Simulation summary

formula, symmetry, system, experiment, functional, remark, result
tetragonal CuAlSe2 (110)/cubic SiGe (110) heterojunction, -, -, -, r2SCAN+rVV10 with HSE06 band edges, not checked against measurements, valence band discontinuity ΔEv (positive if higher in CuAlSe2) -1.20 eV
MgV2O2F6, C2, -, -, r2SCAN+U, -, theoretical band gap 1.6 eV
CaIr4Si3, P4/mmm, -, -, r2SCAN, -, Fermi-level density of states g(EF) in the presence of SOC 0.35 per eV per atom; cohesive energy per atom with spin-orbit coupling (SOC) 6.02 eV/atom
glassy hafnium yttrium oxide (Y/(Hf+Y) = 0.15), -, -, -, r2SCAN+rVV10, a learned potential made the glass; this method failed its lab check; its conductivities tend to be low, Allen-Feldman thermal conductivity at 600 K 0.996 W m⁻¹ K⁻¹
Cu2ZnGeTe4, I-42m, +1.12% shear strain between [001] and [100], -, SOGGA, -, theoretical band gap 0.0 eV
tetragonal ZnP2 (001)/orthorhombic Sr2GeSe4 (010) heterojunction, -, -, -, r2SCAN+rVV10 with HSE06 band edges, -, valence band discontinuity ΔEv (positive if higher in ZnP2) 0.45 eV; conduction band discontinuity ΔEc (positive if higher in ZnP2) -0.05 eV
cubic GeSe, -, -, -, PBEsol, -, shear elastic modulus 50 GPa; E-modulus 120 GPa
LaAg2SnGe, I4mm, -, -, r2SCAN, -, reflectance (λ = 450 nm) 51 %; reflectance (λ = 550 nm) 51 %; reflectance (λ = 633 nm) 48 %; reflectance (λ = 650 nm) 48 %
Sr3YRhO6, R-3c, at 300 K, -, r2SCAN, -, phonon thermal conductivity in the a direction inside one 100 nm grain 3.5 W m⁻¹ K⁻¹; phonon thermal conductivity in the b direction inside one 100 nm grain 3.5 W m⁻¹ K⁻¹; κL ∥ c (within one 100 nm grain) 6.3 W m⁻¹ K⁻¹
K3ScNp2Te6, C2/m, -, -, r2SCAN+rVV10, -, theoretical direct gap Eg^dir 1.12 eV; theoretical energy gap including spin-orbit interaction 0.74 eV
CuPtRhS4, Imma, -, -, r2SCAN + spin-orbit coupling, "The undoped crystal's own electrons and holes change the coefficient by 10 μV/K or more up to 10¹⁹ per cm³ at 600 K and up to 10²⁰ at 900 K, and the second set's often at heavier doping and lower temperature too. Those values, of which some even have their sign reversed, hang on the gap, and on giving electrons and holes the same relaxation time. r2SCAN usually makes a gap too narrow. HSE06 gives these bands a gap of 1.32 eV", "thermopower S (undoped, T = 600 K) -434 μV/K; thermopower S (undoped, T = 900 K) -319 μV/K"
Mg3Sb2, P-3m1, -, "shear modulus = 15.7 GPa (resonant ultrasound spectroscopy), Young's modulus = 41 GPa (approximate value)", r2SCAN, -, shear elastic modulus 19 GPa; E-modulus 51 GPa
MnFeGe, P-3m1, "(10-11) surface, outermost layer Ge, subsurface Fe", -, r2SCAN, -, work function Φ 4.8 eV
BaLaCuTe3, Pnma, -, -, r2SCAN and r2SCAN+rVV10, -, highest longitudinal-optic (LO) polar mode frequency 177 cm^-1
orthorhombic perovskite CaRuO3, -, -, -, r2SCAN, -, elastic compliance constant s11 at T = 0 K 5.56 1/TPa; elastic compliance constant s22 at T = 0 K 3.49 1/TPa; elastic compliance constant s33 at T = 0 K 6.21 1/TPa; elastic compliance constant s12 at T = 0 K -0.86 1/TPa; elastic compliance constant s13 at T = 0 K -3.26 1/TPa; elastic compliance constant s23 at T = 0 K -0.85 1/TPa
PbS, Cmcm, interstitial Sn, -, the study of a defect in HSE06 (with r2SCAN+rVV10's lattice and size correction), -, "HSE06 donor charge transition level below the conduction band minimum 0.13 eV; distance of the deepest charge transition level from the closer band edge, calculated with HSE06 0.82 eV"
Ag5PSe4Cl2, Amm2, -, -, r2SCAN, -, b-axis hole effective mass 0.63 m₀; effective hole mass along the crystallographic c axis 0.94 m₀; mh* along a 6.2 m₀
Ge2Sb2S5, P-3m1, -, -, HSE06 + spin-orbit coupling, -, "thermopower S (undoped, a direction, 600 K) -55 μV/K; thermopower S (undoped, a direction, 900 K) -69 μV/K; intrinsic Seebeck coefficient along the c axis at 300 K -35 μV/K; intrinsic Seebeck coefficient along the c axis at 600 K -38 μV/K"
C5H8F4N2O, C2/c, at 0.5 GPa, -, GLLB-SC, -, theoretical direct band gap 7.097 eV
BaAl2Ge2, Pnma, -, -, r2SCAN, -, bulk elastic modulus 58 GPa
Zr3HfZn4, P4/mmm, -, -, r2SCAN, -, density ρ 8.155 g/cc; mean nearest-neighbour (NN) spacing 2.860 Å; unit-cell edge length a 3.310 Å; c-axis length 13.27 Å; average nearest-neighbor distance at the 8-coordinate Zr site 2.879 Å
Sc2InGe, P21/m, -, -, r2SCAN, -, resistivity–mean free path product along the worst axis 35.1 ×10⁻¹⁶ Ω m²
MnAg3Au2, C2/m, (11-2) surface, -, r2SCAN, -, surface formation energy 0.9 J/m2
CrRu3Si2, P4/mmm, -, -, r2SCAN, -, electronic density of states at the Fermi level N(EF) 0.40 per eV per atom